Task: estimate the r²SCAN result for K₄Cd₂PbSn (Amm2).
Answer: energy above the convex hull 0.0 meV/atom, E_coh per atom 1.74 eV per atom, ρ_calc 3.83 g/cm3 and heat of formation with spin-orbit effects included -0.292 eV per atom

Task: estimate the r²SCAN result for YCrO₄F (C2/m).
Answer: energy above the convex hull 4 meV/atom, E_coh per atom 5.70 eV per atom and ρ_calc 3.56 g/cm3

Q: What does r2SCAN+rVV10 give for Cs₃Dy₃ZrS₈ (R-3m) (remark: 4f levels left out)?
A: The energy above the convex hull is 4 meV/atom and the ρ_calc is 4.65 g/cm3.

Q: What does r²SCAN give for brannerite-type CuV₂O₆ (C2/m)?
A: The energy above the convex hull is 8 meV/atom, the E_coh per atom is 5.48 eV per atom and the ρ_calc is 4.38 g/cm3.

Task: estimate the r2SCAN+rVV10 result for CaY₂O₂ (I4/mmm).
Answer: energy above the convex hull 85 meV/atom, E_coh per atom 5.85 eV per atom and ρ_calc 3.19 g/cm3

Task: estimate the r2SCAN+rVV10 result for Rb2TeS2 (Cmc21).
Answer: energy above the convex hull 0.0 meV/atom, E_coh per atom 3.06 eV per atom, ρ_calc 3.80 g/cm3 and heat of formation with spin-orbit effects included -0.994 eV per atom

Task: estimate the r2SCAN+rVV10 result for K3Na3SnI8 (R-3m).
Answer: energy above the convex hull 11 meV/atom, E_coh per atom 2.78 eV per atom, ρ_calc 3.70 g/cm3 and heat of formation with spin-orbit effects included -1.345 eV per atom

Q: What does r2SCAN+U give for Sr₂Co(BO₃)₂ (C2/m)?
A: The energy above the convex hull is 0.0 meV/atom and the ρ_calc is 4.65 g/cm3.

Q: What does r²SCAN give for Gd₂Mn₃Sb₄S₁₂ (P-1)?
A: The energy above the convex hull is 14 meV/atom, the E_coh per atom is 4.03 eV per atom, the ρ_calc is 4.87 g/cm3 and the heat of formation with spin-orbit effects included is -1.006 eV per atom.

Q: What does r²SCAN give for MgCd₄O₅ (I4/mmm)?
A: The energy above the convex hull is 60 meV/atom, the E_coh per atom is 3.56 eV per atom and the ρ_calc is 7.39 g/cm3.

Task: estimate the r2SCAN+rVV10 result for SnH₃F₉ (Cc).
Answer: energy above the convex hull 36 meV/atom, E_coh per atom 3.20 eV per atom, ρ_calc 3.30 g/cm3 and heat of formation with spin-orbit effects included -1.779 eV per atom

Q: What does r²SCAN give for PbNbVO6 (P3)?
A: The energy above the convex hull is 41 meV/atom, the E_coh per atom is 5.87 eV per atom, the ρ_calc is 6.00 g/cm3 and the heat of formation with spin-orbit effects included is -2.388 eV per atom.

Task: estimate the r2SCAN+rVV10 result for SrCa₂Po₃ (Immm).
Answer: energy above the convex hull 9 meV/atom, E_coh per atom 3.95 eV per atom, ρ_calc 6.10 g/cm3 and heat of formation with spin-orbit effects included -1.555 eV per atom

Q: What does r²SCAN give for CaBeSi₂O₆ (C2/c)?
A: The energy above the convex hull is 36 meV/atom, the E_coh per atom is 6.34 eV per atom and the ρ_calc is 2.89 g/cm3.

Task: estimate the r2SCAN+U result for Ca₂CoScO₆ (P2₁/c).
Answer: energy above the convex hull 99 meV/atom and ρ_calc 4.17 g/cm3

Task: estimate the r²SCAN result for Ba₂LaSbO₆ (Pn-3).
Answer: energy above the convex hull 7 meV/atom, E_coh per atom 5.62 eV per atom, ρ_calc 6.46 g/cm3 and heat of formation with spin-orbit effects included -2.853 eV per atom

Task: estimate the r2SCAN+rVV10 result for Ba₇Br₂Cl₁₂ (P-6).
Answer: energy above the convex hull 28 meV/atom, E_coh per atom 4.58 eV per atom and ρ_calc 4.06 g/cm3

Task: estimate the r2SCAN+rVV10 result for Tl₂CuGeBr₅ (Cmc2₁).
Answer: energy above the convex hull 23 meV/atom, E_coh per atom 2.95 eV per atom, ρ_calc 6.03 g/cm3 and heat of formation with spin-orbit effects included -0.650 eV per atom

Q: What does r²SCAN give for Rb₂AgRhF₆ (Fm-3m)?
A: The energy above the convex hull is 0.0 meV/atom, the E_coh per atom is 3.77 eV per atom and the ρ_calc is 5.04 g/cm3.

Task: estimate the r2SCAN+rVV10 result for K₂Zr(C₂O₄)₃·2H₂O (C2/c).
Answer: energy above the convex hull 57 meV/atom, E_coh per atom 5.43 eV per atom and ρ_calc 2.28 g/cm3

Q: What does r²SCAN give for CuPt₂S₄ (P2/m)?
A: The energy above the convex hull is 0.0 meV/atom, the E_coh per atom is 4.31 eV per atom, the ρ_calc is 7.71 g/cm3 and the heat of formation with spin-orbit effects included is -0.439 eV per atom.

Task: estimate the r²SCAN result for Co₅MnSe₈ (F-43m).
Answer: energy above the convex hull 18 meV/atom, E_coh per atom 3.77 eV per atom and ρ_calc 6.36 g/cm3

In the lab, AgInTe2 (I-42d) shows a cohesive energy of 2.68 eV per atom (heat of atomization) and a formation enthalpy of -115 kJ/mol, or -0.298 eV per atom (at 298 K, by electromotive force measurements). In the lab, AgInTe2 (chalcopyrite, I-42d) shows a density of 6.08 g/cm³.
Task: estimate the r2SCAN+rVV10 result for AgInTe₂ (Pna2₁).
Answer: energy above the convex hull 6 meV/atom, E_coh per atom 3.03 eV per atom, ρ_calc 5.93 g/cm3 and heat of formation with spin-orbit effects included -0.313 eV per atom

Q: What does r2SCAN+rVV10 give for C30H24Cl2N8O2 (P-1)?
A: The energy above the convex hull is 328 meV/atom, the E_coh per atom is 5.06 eV per atom and the ρ_calc is 1.49 g/cm3.

Task: estimate the r2SCAN+rVV10 result for K₄TlI₅ (I4/m).
Answer: energy above the convex hull 4 meV/atom, E_coh per atom 2.83 eV per atom, ρ_calc 3.86 g/cm3 and heat of formation with spin-orbit effects included -1.466 eV per atom

Q: What does r²SCAN give for Na6NpO6 (R-3)?
A: The energy above the convex hull is 0.0 meV/atom, the E_coh per atom is 4.35 eV per atom, the ρ_calc is 4.35 g/cm3 and the heat of formation with spin-orbit effects included is -2.228 eV per atom.

Q: What does r2SCAN+rVV10 give for KRuCl₆ (R-3)?
A: The energy above the convex hull is 1 meV/atom, the E_coh per atom is 3.08 eV per atom and the ρ_calc is 2.98 g/cm3.

Task: estimate the r2SCAN+rVV10 result for SrCaZnSbAs (Cmc2₁).
Answer: energy above the convex hull 55 meV/atom, E_coh per atom 3.38 eV per atom, ρ_calc 4.62 g/cm3 and heat of formation with spin-orbit effects included -1.045 eV per atom

Task: estimate the r²SCAN result for Na2CuRhF8 (P-1).
Answer: energy above the convex hull 23 meV/atom, E_coh per atom 3.76 eV per atom and ρ_calc 3.82 g/cm3

Q: What does r2SCAN+U give for SrFeTi(PO₄)₃ (R3c)?
A: The energy above the convex hull is 4 meV/atom and the ρ_calc is 3.34 g/cm3.

Q: What does r²SCAN give for TbPS (Pnma) (remark: 4f levels left out)?
A: The energy above the convex hull is 0.0 meV/atom and the ρ_calc is 6.10 g/cm3.

Task: estimate the r²SCAN result for Mg₃InGaO₆ (R3m).
Answer: energy above the convex hull 52 meV/atom, E_coh per atom 4.97 eV per atom and ρ_calc 4.55 g/cm3